Simulation summary

AgGeSbO$_{5}$ (C2/c, no. 15) / r2SCAN + SOC / valence spin splitting 0.00 meV / valence spin splitting coefficient α 0.00 eV Å / conduction spin splitting 0.00 meV / conduction spin splitting coefficient α 0.00 eV Å
GeO$_{2}$(110) [P4$_{2}$/mnm]/AlAs(110) [F$\bar{4}$3m] stack / r2SCAN+rVV10 / work of separation 0.875 J/m² / shortest distance across 1.81 Å / interface dipole 1.74 eV
ZnNdAsO (P4/nmm, no. 129), (101)-oriented surface, terminated by Nd over ZnO, from the bulk band edges / HSE06 hybrid DFT (remark: 4f levels left out) / surface electron affinity 1.5 eV
CoGaTeO6 (P42nm) / r2SCAN+U / hole mass (in the ab plane) 3.3 m_e / hole mass (along c) 8.2 m_e
ScHfNiCu (F-43m) / r2SCAN meta-GGA / plasma frequency 4.18 eV / rms Fermi velocity 4.25 ×10⁵ m/s / resistivity times mean free path 12.5 ×10⁻¹⁶ Ω m²
Ni$_{10}$ScY (Pmmm, no. 47) / r2SCAN meta-GGA / site moments (Y) -0.07 μB / site moments (Sc) -0.12 μB
In$_{2}$Ag$_{2}$Mg (Pmmn, no. 59) / r2SCAN meta-GGA / plasma frequency 6.71 eV / rms Fermi velocity 11.8 ×10⁵ m/s / resistivity times mean free path 13.4 ×10⁻¹⁶ Ω m² / lowest plasma frequency 5.39 eV / highest plasma frequency 7.51 eV / resistivity times mean free path along best axis 10.9 ×10⁻¹⁶ Ω m²
Zn$_{3}$TeS$_{2}$ (Cc, no. 9) / r2SCAN meta-GGA / shear modulus 32 GPa / Young's modulus 82 GPa
ZnGaSnSb3 (Imm2), neutral Sb vacancy (next to 2 Sn and 2 Zn), 30-atom cell / r2SCAN meta-GGA / density of states within about 0.4 eV of the Fermi level 0.183 states/eV per atom
Al$_{3}$MoNb$_{12}$ (Pmmm, no. 47) / r2SCAN meta-GGA / resistivity times mean free path along worst axis 18.3 ×10⁻¹⁶ Ω m²
Ni$_{6}$Mo$_{6}$C (Fd$\bar{3}$m, no. 227) / r2SCAN meta-GGA / highest phonon frequency 568 cm-1 / mean phonon frequency 230 cm-1 / Debye temperature of the mean phonon frequency 441 K / widest phonon gap 211 cm-1 / zero point energy 42.7 meV/atom / isochoric specific heat at 298 K 0.307 J/(g K) [lab value: Debye temperature = 504 K (calorimetric, T^3 term of low-temperature specific heat)]
Zr$_{3}$CrS$_{8}$ (R$\bar{3}$m, no. 166), 300 K / r2SCAN+rVV10 (remark: metallic, and in good metals electrons carry most of the heat; the lattice part leaves out scattering by electrons, so may be too high) / lattice thermal conductivity within one 100 nm grain (a) 3.8 W/(m K) / lattice thermal conductivity within one 100 nm grain (b) 3.8 W/(m K) / lattice thermal conductivity within one 100 nm grain (c) 1.2 W/(m K)